First-principles data

## Sc4CoCu3 (P4/mmm), (110) surface, 8.9 Å film
HISS results
remark: doubtful: it includes the strain energy of another functional's geometry
surface energy: 1.52 J/m2

## delafossite CuScO2 (R-3m)
r2SCAN results
specific heat capacity at 300 K: 0.561 J g⁻¹ K⁻¹

## Bi$_{2}$AsTe (R$\bar{3}$m, #166)
r²SCAN+rVV10 results
formation energy: -0.04 eV per atom

## amorphous Se$_{46}$Sb$_{34}$As$_{20}$
r²SCAN+rVV10 results
remark: a learned potential made the glass
mean Born charge of As: 0.20 e
mean Born charge of Sb: 2.74 e
mean Born charge of Se: -2.11 e

## Au$_{3}$Zn$_{2}$In$_{2}$ (C2/m, #12)
r2SCAN results
L*: 88
a* (CIELAB colour): 1
CIELAB b*: 5
CIELAB chroma: 5

## Sr$_{2}$Ni$_{3}$Ge$_{2}$ (Pmma, #51)
r2SCAN results
bare intraband plasma frequency ħω_p: 2.67 eV
minimum unscreened ħω_p over polarizations: 0.92 eV
lowest plasmon energy: 13.26 eV
negative of the ratio of the real to the imaginary part of the permittivity at 633 nm: 0.19
fraction of incident sunlight absorbed by an opaque specimen: 45 %
luminous transmittance T$_{lum}$ for a 10 nm thin film: 34 %

## VNiGe (Pnma, #62)
r2SCAN results
elastic constant C$_{11}$: 220 GPa
elastic constant C$_{12}$: 123 GPa
elastic constant C$_{13}$: 90.3 GPa
elastic constant C$_{22}$: 245 GPa
elastic constant C$_{23}$: 106 GPa
elastic constant C$_{33}$: 310 GPa

## tetragonal YC2 (I4/mmm), +2% uniaxial strain along [110]
HSE06 results
remark: without LO-TO splitting
ω$_{max}$(Γ): 1723 1/cm

## ZnSe (Fm-3m)
r2SCAN results
cell volume per atom: 18.8 Å3/atom
measured: ZnSe (F-43m): volume 22.55 Å³/atom (diffraction)

## BaNiPF (P4/nmm, #129), (001) biaxial strain, ε = +1.6%
PBEsol results
cell volume per atom: 18.4 Å3/atom

## La2Rh4Bi3Sb (P-4m2)
r2SCAN results
ω$_{p}$: 3.46 eV
square root of the mean-square Fermi velocity: 4.40 ×10⁵ m/s
ρ$_{0λ}$ product: 19.2 ×10⁻¹⁶ Ω m²
ω$_{p}$,min: 2.43 eV
highest plasma frequency ω$_{p}$ in any direction: 3.88 eV
ρ$_{0λ}$ along the best axis: 15.8 ×10⁻¹⁶ Ω m²

## LaMg$_{2}$Ni (Cmcm, #63)
r2SCAN results
superconducting energy gap: 0.15 meV
spread in the pairing gap Δ: 75 %
London penetration length: 76 nm
coherence length: 320 nm
Sommerfeld constant γ including the electron-phonon factor (1 + λ): 9.8 mJ/(K² mol of formula units)
D(E$_{F}$) including both spins: 0.68 per eV per atom

## LuCuO$_{3}$ (Pnma, #62)
r2SCAN results
pressure coefficient of the highest-frequency mode: 5.1 cm-1/GPa
Gruneisen parameter of the highest phonon mode: 1.12
min. Grüneisen γ (modes ≥ 50 cm-1): -0.28
bulk modulus B: 143 GPa

## SnTa2O6 (C2/c), interstitial Ta
r²SCAN with HSE06 band edges results
zero-phonon line for hole capture in charge state +4: 1.79 eV
reorganization energy for hole capture by the q = +4 defect: 0.64 eV
mean phonon energy E$_{ph}$ for capture of a hole by the +4 charge state: 58 meV
Huang–Rhys factor (lower bound) for hole capture in the +4 charge state: 11.1
luminescence band maximum for radiative capture of a hole by the defect with charge +4: 1.14 eV

## Gd3NiAlS7 (P63), at 300 K
r2SCAN results
lattice thermal conductivity: 1.9 W/(m·K)
κ$_{L}$ (isotopically pure): 1.9 W/(m·K)
phonon thermal conductivity for a grain size of 100 nm: 1.3 W/(m·K)
lattice thermal diffusivity: 1.0 mm²/s
isochoric heat capacity per unit volume: 1.81 MJ/(m³ K)
heat-capacity-weighted relative anharmonic linewidth (% of phonon frequency): 2.1

## LaPoBr (Pnma, #62)
r²SCAN+rVV10 results
average Bader volume of La: 22.7 Å³
average Bader volume of Po: 42.5 Å³
average Bader volume of Br: 29.3 Å³

## Tl$_{3}$In$_{2}$I$_{5}$ (C2/m, #12)
r²SCAN+rVV10 results
cell volume per atom: 41.5 Å3/atom

## Sr$_{3}$TiMo$_{2}$O$_{9}$ (C2, #5)
r²SCAN+U and PBEsol+U results
remark: signs depend on the cell's orientation
piezoelectric stress constant (e$_{14}$): -0.23 C/m2
piezoelectric stress constant (e$_{16}$): 0.37 C/m2
piezoelectric stress constant (e$_{21}$): 0.17 C/m2
piezoelectric stress constant (e$_{22}$): 0.69 C/m2
piezoelectric stress constant (e$_{23}$): 0.19 C/m2
piezoelectric stress constant (e$_{25}$): -0.07 C/m2

## Rb3NaAg2Sb2 (Pm)
r²SCAN+rVV10 results
average net Bader charge per Rb atom: 0.72 e
average net Bader charge per Na atom: 0.81 e
average net Bader charge per Ag atom: -0.33 e
average net Bader charge per Sb atom: -1.15 e

## ordered Si$_{0.5}$Ge$_{0.25}$Sn$_{0.25}$ (P3m1, #156), (10$\bar{1}$0) biaxial strain, ε = -1%
SCAN+rVV10 results
electronic density of states near the Fermi level (within about 0.2 eV): 0.092 states/eV per atom

## Th$_{6}$AsP$_{2}$S$_{3}$ (C2/m, #12)
r2SCAN results
absorption cross section per unit volume of a small sphere in water from 400 to 700 nm: 34 μm²/μm³
absorption cross section per unit volume of a small sphere in water from 700 to 1350 nm: 5.7 μm²/μm³

## NiSeS (Pmn21)
r²SCAN+rVV10 results
net magnetic moment μ: 0.00 μ_B/atom

## PbCd$_{2}$ZnF$_{8}$ (P2/m, #10)
r2SCAN results
zinc 3d occupation number per atom: 10
VBM-referenced center of mass of the occupied Zn 3d partial DOS: -3.40 eV
fluorine 2p occupation number per atom: 5.7
VBM-referenced center of mass of the occupied F 2p partial DOS: -2.92 eV

## V3GaC2 (P63/mmc)
r2SCAN results
ω$_{p}$: 3.56 eV
square root of the mean-square Fermi velocity: 2.97 ×10⁵ m/s
ρ$_{0λ}$ product: 13.5 ×10⁻¹⁶ Ω m²
ω$_{p}$,min: 1.97 eV
highest plasma frequency ω$_{p}$ in any direction: 4.13 eV
ρ$_{0λ}$ along the best axis: 10.4 ×10⁻¹⁶ Ω m²